Calculated properties

Crystal, Symmetry, System, Method, V/N [Å3/atom], experiment
Sc2Pd4Sn3, "P-3m1, #164", -, r2SCAN, 18.4, -
KNbO3, Amm2, -0.8% biaxial strain in the (010) plane, r2SCAN+D3(BJ)-ATM, 12.8, unstrained KNbO3 (Amm2): volume 12.94 Å³/atom (diffraction)